When tetragonal As₂Ca₂OSr₂ [I4/mmm, #139] is calculated with r²SCAN+rVV10, the distance between the nearest calcium and oxygen atoms is 2.30 Å, the distance between the nearest strontium and oxygen atoms is 2.73 Å and the distance between the nearest calcium and arsenic atoms is 3.13 Å.
We ran DFT-PBEsol on monoclinic Au₄CaSrY₂Zn₄ [C2/m, #12] (-2.4% equibiaxial strain in (001)) and found that its lowest zone-center optical phonon frequency (negative if imaginary) is 43.50 1/cm.
When tetragonal indium monotelluride is calculated with hybrid DFT (HSE06), the calculated direct gap E_g^dir is 0.20 eV, the bandgap calculated with spin–orbit coupling (SOC) is 0.15 eV and the calculated minimum vertical band gap in the presence of SOC is 0.19 eV. Measurements on it find a band gap of 0.4 eV (tetragonal TlSe-type, 77 K, scanning tunnelling spectroscopy).
When stannite-type CuGaS₄Zn₂ (600 K) is calculated with DFT (r2SCAN), the intragrain lattice thermal conductivity along a for a grain size of 100 nm is 3.3 W/mK, the lattice thermal conductivity along the b axis within a single 100 nm grain is 3.3 W/mK and the grain-interior phonon thermal conductivity parallel to c at 100 nm grain size is 3.5 W/mK.
When ramsdellite titanium dioxide [Pnma, #62] (300 K) is calculated with DFT (r2SCAN), the lattice thermal conductivity along the a axis is 4.3 W/mK, the κ_L along b is 11 W/mK and the lattice thermal conductivity along the c axis is 5.2 W/mK. As measured, TiO2 (phase not stated) has a thermal conductivity of 9 W/(m K) (in the basal plane, 273 K) and a thermal conductivity of 13 W/(m K) (along c, 273 K).
We ran r²SCAN+rVV10 on orthorhombic BaS₃Sn [Pnma, #62] (300 K) and found that its third-order force as a percentage of the second-order force for classical thermal displacements is 19, its four-phonon percentage of the total scattering rate of heat-carrying phonons is 5 and its Wigner coherence term as a percentage of total κ_L is 7.
When Pb substituting for In in Ag3In [C2/m] (1 in 8) is calculated with hybrid DFT (HSE06), the substitution energy E_sub is 0.64 eV.
We ran r²SCAN+rVV10 on Ba3Sr3Sb2P4 [P-62m] and found that its electron density-of-states effective mass is 1.8 m₀, its effective density of states for electrons at T = 300 K is 6.1e+19 cm^-3, its energy offset of the second conduction band from the first is 0.00 eV, its hole effective mass m_p* is 0.75 m₀, its m*_DOS,h is 1.2 m₀ and its N_V (300 K) is 3.3e+19 cm^-3.
When cubic La₄Te₃Zn [Pm3̄m, #221] is calculated with r²SCAN+rVV10, the modulus of rigidity is 29 GPa and the E is 74 GPa.
When orthorhombic PtRh₂ [Immm, #71] is calculated with hybrid DFT (HSE06), the calculated bandgap energy is 0.00 eV.
When hexagonal CdTe (cadmium telluride) [P6₄22, #181] is calculated with r²SCAN+rVV10, the number of 4d electrons per cadmium atom in filled states is 10, the normalized first moment of the occupied Cd 4d projected density of states about the VBM is -8.66 eV, the number of 5s electrons per tellurium atom in filled states is 1.9, the normalized first moment of the occupied Te 5s projected density of states about the VBM is -10.99 eV, the number of 5p electrons per tellurium atom in filled states is 5.0 and the normalized first moment of the occupied Te 5p projected density of states about the VBM is -2.25 eV.
We ran PBEsol+SOC on tetragonal NdPd₂Sn₂ [I4/mmm, #139] (lattice fixed to that of NdPd₂Ge₂) and found that its net spin moment is 0.68 μB/atom.
We ran DFT (r2SCAN) on tetragonal Ni₄Ta₃ [I4/mmm, #139] and found that its volume is 13.7 Å3/atom.
When monoclinic Pb₇S₆Se₂Sn [P2/m, #10] (+3% equibiaxial strain in (100)) is calculated with DFT (r2SCAN), the volume is 28.2 Å3/atom.
We ran DFT (r2SCAN) on BaLaF5 [C2/c] and found that its hole effective mass at 11° from the normal to the bc plane is 2.7 m₀, its hole mass 11° off the c-axis is 6.9 m₀ and its effective hole mass parallel to b is 18 m₀.
We ran DFT (r2SCAN) on Pr2ReC2 [Pnma] and found that its number of 5d electrons per praseodymium atom in filled states is 2.1, its Pr 5d-band center vs. E_F (occupied states) is -2.46 eV, its number of 5d electrons per rhenium atom in filled states is 5.7, its Re 5d-band center vs. E_F (occupied states) is -3.20 eV, its number of 2p electrons per carbon atom in filled states is 3.2 and its C 2p-band center vs. E_F (occupied states) is -3.26 eV.
We ran BLYP on cubic HfLiPd₂ [Fm3̄m, #225] (lattice fixed to that of MgHfPd₂) and found that its DOS near E_F (about ±0.2 eV) is 0.636 states/eV per atom, its Fermi velocity averaged over the Fermi surface is 5.443 10⁵ m/s, its isotropic shear modulus μ (Hill approximation) is 20.57 GPa, its isotropic Young's modulus in the Voigt–Reuss–Hill (VRH) scheme is 57.15 GPa, its c11 is 111.5 GPa and its c12 is 72.89 GPa.
We ran DFT-PBEsol on trigonal C₆Si₃TaTi₂ [P3m1, #156] and found that its ΔH_f is -0.02 eV atom⁻¹.
We ran r²SCAN+D4 on CdMoTeO6 [P-421m] and found that its unit cell dimension a is 5.275 Å and its unit-cell parameter c is 9.053 Å. Measurements on it find a = 5.284, c = 9.059 Å (diffraction).
We ran r²SCAN+rVV10 with HSE06 band edges on a monoclinic As₂Te₃ (001)/trigonal Li₂ZrF₆ (101̄1) stack and found that its valence band discontinuity ΔE_v (positive if higher in As₂Te₃) is 6.60 eV and its conduction band discontinuity ΔE_c (positive if higher in As₂Te₃) is -1.72 eV.
When holes in the valence band of orthorhombic Ga₂GeNa₂S₆ [Fdd2, #43] is calculated with r²SCAN+SOC, the maximum PF/τ at 300 K is 5.7 ×10¹⁰ W/(m K² s), the maximum PF/τ at 600 K is 9.1 ×10¹⁰ W/(m K² s) and the maximum PF/τ at 900 K is 11 ×10¹⁰ W/(m K² s).
When a (211)-oriented surface of bcc niobium (terminated by half a layer of Nb, with Nb beneath) is calculated with DFT (r2SCAN), the direction-averaged surface stress (tensile positive) is 2.5 N/m.
When monoclinic MoPt₃ [C2/m, #12] is calculated with DFT (r2SCAN), the ρ is 18.63 g cm⁻³, the energy relative to competing phases is 13 meV atom⁻¹, the cohesive energy per atom is 5.97 eV atom⁻¹ and the electronic DOS g(E_F) is 0.79 per eV per atom.
When a (112̄0)-oriented surface of rhombohedral Hf₂N₄TiZr [R3̄m, #166] (t_film = 7.9 Å) is calculated with DFT (r2SCAN), the ⟨d_NN⟩ is 2.112 Å, the film thickness t from the outermost nuclear positions is 6.628 Å and the shortest nearest-neighbor distance is 1.984 Å.
When hexagonal AlC₂InTa₄ [P6̄m2, #187] is calculated with DFT (r2SCAN), the ΔH_f is -0.52 eV atom⁻¹.
We ran DFT (r2SCAN) on Ni9In2Sn [P4/mmm] and found that its net spin magnetisation including spin-orbit coupling is 2.19 μB per formula unit.
We ran DFT-PBEsol on tetragonal Y₂Si₂O₇ (yttrium disilicate) [P4₃2₁2, #96] and found that its hole effective mass (harmonic mean over directions) is 3.514 m₀, its isotropic shear modulus μ (Hill approximation) is 68.01 GPa, its isotropic Young's modulus in the Voigt–Reuss–Hill (VRH) scheme is 178.0 GPa, its c11 is 283.7 GPa, its c12 is 100.2 GPa and its c13 is 79.88 GPa. When Y2Si2O7 (C2/m) is measured, the shear modulus is 65 GPa. When Y2Si2O7 (beta (type C), C2/m) is measured, the Young's modulus is 188 GPa (ceramic, 300 K, nanoindentation).
We ran HSEsol+SOC on SnTiMoS6 [P3m1] (on the lattice of SnZrMoS6) and found that its calculated bandgap energy is 0.00 eV.
We ran PET-OMAD-S (machine-learned potential) on hexagonal close-packed rhodium and found that its c44 is 104.2 GPa, its isotropic Poisson ratio (VRH) is 0.306, its polycrystalline P-wave velocity is 6.140 km/s, its S-wave velocity of the polycrystalline material is 3.244 km/s and its elastic Debye temperature θ_D is 453.7 K. When Rh (Fm-3m) is measured, the longitudinal speed of sound is 6190 m/s and the transverse speed of sound is 3.465 km/s (polycrystal, 293 K). When Rh (fcc, Fm-3m) is measured, the Poisson's ratio is 0.26 (298 K, annealed). When Rh (phase not stated) is measured, the Debye temperature is 480 K (calorimetric, Debye fit near T/theta = 0.3).
When triclinic CoO₇P₂ [P1̄, #2] is calculated with r²SCAN+U, the fractional change in magnetic moment per fractional change in volume is 1.53 and the bulk modulus under hydrostatic loading is 74.7 GPa.
When Sr3YFeO6 [R-3c] is calculated with r²SCAN+U, the Curie–Weiss temperature is -14 K.
When tetragonal As₂KRh₂ [I4/mmm, #139] is calculated with DFT (r2SCAN), the mean vibrational wavenumber of the K sublattice is 109 1/cm, the mean vibrational wavenumber of the Rh sublattice is 174 1/cm and the mean vibrational wavenumber of the As sublattice is 182 1/cm.